Values from experiment

formula & method & unit cell volume \\
\hline
LiCu2Ge (Fm-3m, Z = 4, diffraction) & experiment & 204.5 Å³, or 12.78 Å³ per atom \\
GdMgPb (I4/mmm, Z = 4, 295 K, powder X-ray diffraction) & experiment & 316.9 Å³, or 26.41 Å³ per atom \\
Nd3S4 (Th3P4 type, I-43d, 28 atoms per cell) & experiment & 623.1 Å³, or 22.25 Å³ per atom \\
BaY2ZnO5 (Pnma, 36 atoms per cell, powder X-ray Rietveld refinement) & experiment & 498 Å³, or 13.83 Å³ per atom \\
C9H8 (P21/c, Z = 4, 90 K, diffraction) & experiment & 645.1 Å³, or 9.49 Å³ per atom \\
C60 (2D rhombohedral polymer, R-3m, hexagonal axes, Z = 3, X-ray diffraction) & experiment & 1811 Å³, or 10.06 Å³ per atom \\
Ca2Sb2O7 (Imma, Z = 4, 298 K, powder X-ray diffraction) & experiment & 557.3 Å³, or 12.66 Å³ per atom \\
W (Im-3m, 2 atoms per cell, 298 K, diffraction) & experiment & 31.7 Å³, or 15.85 Å³ per atom \\
CePdTl (P-62m, 9 atoms per cell) & experiment & 211 Å³, or 23.44 Å³ per atom \\
SrPdSn (Pnma, Z = 4, powder X-ray diffraction) & experiment & 291.9 Å³, or 24.33 Å³ per atom \\
Nd3InN (Pm-3m, Z = 1, X-ray powder diffraction) & experiment & 123.5 Å³, or 24.70 Å³ per atom \\
ScRh3 (Pm-3m, 4 atoms per cell, diffraction) & experiment & 59.23 Å³, or 14.81 Å³ per atom \\
Eu3Al12Rh4 (P63/mmc, Z = 2, 293 K, diffraction) & experiment & 655.8 Å³, or 17.26 Å³ per atom \\
LuB2C2 (P4/mbm, Z = 2, diffraction) & experiment & 97.61 Å³, or 9.76 Å³ per atom \\
Fe2Mo (hexagonal Laves, P63/mmc, 12 atoms per cell) & experiment & 152.1 Å³, or 12.67 Å³ per atom \\
GaAs (F-43m, Z = 4, 298 K) & experiment & 179.4 Å³, or 22.43 Å³ per atom \\